crystal	symmetry	case	measured	functional	volume [Å³/atom]
ordered Ba₀.₂₅Sr₀.₇₅BeF₄	#81	-	-	r2SCAN	12.7
ordered Hf₀.₅Ti₀.₅Rh₃In₂	#38	+2% biaxial strain in the (001) plane	-	r2SCAN	16.6
ordered TiCoCuGa₀.₅Al₀.₅	#115	-	-	r2SCAN	12.7
calcite-type BFeO₃	-	-	volume 8.95 Å³/atom (diffraction)	PBE+U	9.3